- Rh4Ge3Sb (space group Pm, #6): DFT-r2SCAN elastic shear modulus 71.2 GPa, tensile modulus 187 GPa, Poisson's ratio (μ) 0.31, volumetric mass density 9.70 g cm⁻³, bulk modulus of elasticity 163 GPa, universal anisotropy 0.61
- InCl (space group Cmcm): r2SCAN+rVV10 elastic shear modulus 8.9 GPa, tensile modulus 23.3 GPa, Poisson's ratio (μ) 0.31, volumetric mass density 4.44 g cm⁻³, bulk modulus of elasticity 20.2 GPa, universal anisotropy 2.0; vs experiment: density 4.18 g/cm³ (red form)
- Sr2RhAg (space group Amm2): DFT-r2SCAN elastic shear modulus 18.7 GPa, tensile modulus 48.2 GPa, Poisson's ratio (μ) 0.29, volumetric mass density 5.70 g cm⁻³, bulk modulus of elasticity 37.7 GPa, universal anisotropy 0.21
- Ti2Co2Pd (space group P4/mbm): DFT-r2SCAN elastic shear modulus 71.9 GPa, tensile modulus 188 GPa, Poisson's ratio (μ) 0.31, volumetric mass density 7.84 g cm⁻³, bulk modulus of elasticity 166 GPa, universal anisotropy 0.10
- strontium borophosphate (SrBPO5) (space group P3121, #152): DFT-r2SCAN elastic shear modulus 60 GPa, tensile modulus 149 GPa
- Zr4MnSi (zirconium manganese silicide) (space group P4/mcc, #124): DFT-r2SCAN elastic shear modulus 44 GPa, tensile modulus 115 GPa
- Nb4AlC2S (space group P-6m2): DFT-r2SCAN elastic shear modulus 118 GPa, tensile modulus 294 GPa, Poisson's ratio (μ) 0.24, volumetric mass density 6.65 g cm⁻³, bulk modulus of elasticity 188 GPa, universal anisotropy 0.28
- Ti8Si (space group I4/mmm): DFT-r2SCAN elastic shear modulus 50.2 GPa, tensile modulus 132 GPa, Poisson's ratio (μ) 0.32, volumetric mass density 4.61 g cm⁻³, bulk modulus of elasticity 121 GPa, universal anisotropy 0.69
- Zr3Mn2Pd intermetallic (space group P4/mmm, #123): DFT-r2SCAN elastic shear modulus 36.7 GPa, tensile modulus 97.7 GPa, Poisson's ratio (μ) 0.33, volumetric mass density 7.21 g cm⁻³, bulk modulus of elasticity 95.4 GPa, universal anisotropy 2.4
- tungsten sulfoselenide (WSeS) (space group Pnma, #62): r2SCAN+rVV10 elastic shear modulus 39 GPa, tensile modulus 94 GPa
- NbVS4 (niobium vanadium sulfide) (space group Pm, #6): r2SCAN+rVV10 elastic shear modulus 30.2 GPa, tensile modulus 75.0 GPa, Poisson's ratio (μ) 0.24, volumetric mass density 4.01 g cm⁻³, bulk modulus of elasticity 36.0 GPa, universal anisotropy 5.1
- Mn6Co5Ga intermetallic (space group Cmmm, #65): DFT-r2SCAN elastic shear modulus 99.9 GPa, tensile modulus 246 GPa, Poisson's ratio (μ) 0.23, volumetric mass density 7.82 g cm⁻³, bulk modulus of elasticity 152 GPa, universal anisotropy 0.65
- TiIn2 intermetallic (space group I41/amd, #141): DFT-r2SCAN elastic shear modulus 46 GPa, tensile modulus 116 GPa
- CaMg2Zr3N6 (space group Fddd): DFT-r2SCAN elastic shear modulus 136 GPa, tensile modulus 330 GPa
- Ba2BiF8 (barium bismuth fluoride) (space group Imm2, #44): DFT-r2SCAN elastic shear modulus 24.3 GPa, tensile modulus 63.6 GPa, Poisson's ratio (μ) 0.31, volumetric mass density 6.28 g cm⁻³, bulk modulus of elasticity 51.9 GPa, universal anisotropy 1.5
- α-Ba2ZrF8: DFT-r2SCAN elastic shear modulus 27.5 GPa, tensile modulus 70.9 GPa, Poisson's ratio (μ) 0.29, volumetric mass density 5.31 g cm⁻³, bulk modulus of elasticity 52.1 GPa, universal anisotropy 0.36
- cristobalite-like germanium diselenide (space group I-42d, #122): r2SCAN+rVV10 elastic shear modulus 14 GPa, tensile modulus 35 GPa; vs experiment: GeSe2 (amorphous): shear modulus 10 GPa, Young's modulus 27.5 GPa
- Ti4NbPd3 intermetallic (space group P4/mmm, #123): DFT-r2SCAN elastic shear modulus 39.3 GPa, tensile modulus 108 GPa, Poisson's ratio (μ) 0.38, volumetric mass density 7.78 g cm⁻³, bulk modulus of elasticity 150 GPa, universal anisotropy 4.1
- MoNiPdPt intermetallic (space group P4mm, #99): DFT-r2SCAN elastic shear modulus 92.7 GPa, tensile modulus 246 GPa, Poisson's ratio (μ) 0.33, volumetric mass density 13.5 g cm⁻³, bulk modulus of elasticity 236 GPa, universal anisotropy 0.64
- FePdIrO6 (iron palladium iridium oxide) (space group P-31c, #163): r2SCAN+U elastic shear modulus 89.9 GPa, tensile modulus 233 GPa, Poisson's ratio (μ) 0.30, volumetric mass density 7.96 g cm⁻³, bulk modulus of elasticity 186 GPa, universal anisotropy 0.37
- KBaGaC6 (potassium barium gallium carbide) (space group P-3m1, #164): r2SCAN+rVV10 elastic shear modulus 46 GPa, tensile modulus 115 GPa
- HfV2O7 (space group Pa-3): r2SCAN+U elastic shear modulus 34 GPa, tensile modulus 89 GPa; vs experiment: HfV2O7 (Pa-3): Young's modulus 73 GPa (film, nanoindentation)
- LiIrAl2 intermetallic (space group Fm-3m, #225): DFT-r2SCAN elastic shear modulus 68.3 GPa, tensile modulus 177 GPa, Poisson's ratio (μ) 0.30, volumetric mass density 7.78 g cm⁻³, bulk modulus of elasticity 148 GPa, universal anisotropy 2.3
- ordered CdTe0.5Se0.5 (space group Pna21, #33): r2SCAN+rVV10 elastic shear modulus 14 GPa, tensile modulus 37 GPa
- TiTaS4 (titanium tantalum sulfide) (space group C2/m, #12): r2SCAN+rVV10 elastic shear modulus 33.5 GPa, tensile modulus 80.8 GPa, Poisson's ratio (μ) 0.21, volumetric mass density 5.10 g cm⁻³, bulk modulus of elasticity 35.8 GPa, universal anisotropy 4.4
- Sr6In2ON (space group Fm-3m, #225): r2SCAN+rVV10 elastic shear modulus 32.7 GPa, tensile modulus 78.2 GPa, Poisson's ratio (μ) 0.20, volumetric mass density 4.59 g cm⁻³, bulk modulus of elasticity 43.1 GPa, universal anisotropy 0.06
- FeAl(BO3)2 (space group R-3, #148): r2SCAN+U elastic shear modulus 124 GPa, tensile modulus 312 GPa, Poisson's ratio (μ) 0.25, volumetric mass density 3.93 g cm⁻³, bulk modulus of elasticity 205 GPa, universal anisotropy 0.52
- La2Pd3AuAl4 intermetallic (space group P-4m2, #115): DFT-r2SCAN elastic shear modulus 20.6 GPa, tensile modulus 57.8 GPa, Poisson's ratio (μ) 0.41, volumetric mass density 7.47 g cm⁻³, bulk modulus of elasticity 103 GPa, universal anisotropy 4.2
- CoTeSe (space group P3m1): r2SCAN+rVV10 elastic shear modulus 24.5 GPa, tensile modulus 64.5 GPa, Poisson's ratio (μ) 0.32, volumetric mass density 7.33 g cm⁻³, bulk modulus of elasticity 50.5 GPa, universal anisotropy 2.0
- Ca2Mg2Al15 intermetallic (space group R-3m, #166): DFT-r2SCAN elastic shear modulus 29.3 GPa, tensile modulus 77.0 GPa, Poisson's ratio (μ) 0.31, volumetric mass density 2.48 g cm⁻³, bulk modulus of elasticity 68.3 GPa, universal anisotropy 0.36
- AgAsO4 (space group C2/c, #15): DFT-r2SCAN elastic shear modulus 17.4 GPa, tensile modulus 43.2 GPa, Poisson's ratio (μ) 0.25, volumetric mass density 4.56 g cm⁻³, bulk modulus of elasticity 24.2 GPa, universal anisotropy 4.7
- BaHfSb2 (space group R-3m): r2SCAN+rVV10 elastic shear modulus 30.7 GPa, tensile modulus 77.9 GPa, Poisson's ratio (μ) 0.27, volumetric mass density 7.30 g cm⁻³, bulk modulus of elasticity 55.6 GPa, universal anisotropy 2.2